DFT results

Ti2GeC MAX phase (P63/mmc) | phonons alone in PBEsol, at 300 K | mean free path of electrons at 300 K: 8.7 nm
Bi2 Se2 Te1 (C2/m), 2D form, 2-layer stack | PET-MAD-S 1.6+D3(BJ) (machine-learned potential) | cleavage energy: 0.35 J/m²
KNa2B3O6 (Cc) | r²SCAN | volume: 12.0 Å³ per atom
Pb2SSe (P4mm), (110) surface, 9.2 Å film | HSE06@PBE | calculated smallest direct gap: 1.412 eV [lab value: bulk PbS0.5Se0.5 (alloy, Fm-3m): band gap = 0.33 eV (300 K)]
Pt4 Rb3 Tl3 (Cmmm) | r²SCAN | bulk modulus: 46 GPa
Al2 Sn1 (Fm-3m) | GGA-PBEsol | energy of formation: 0.31 eV per atom
Br1 Hf1 N1 (Pmmn) | r2SCAN+D4 | density: 7.05 g/cm³ | energy above competing phases: 11 meV/atom
rock-salt BaSe (Fm-3m), (001) biaxial strain, ε = +0.5% | GGA-PBEsol | longitudinal speed of sound in a polycrystal: 3.692 km/s | transverse speed of sound in a polycrystal: 2.109 km/s | elastic Debye temperature: 212.2 K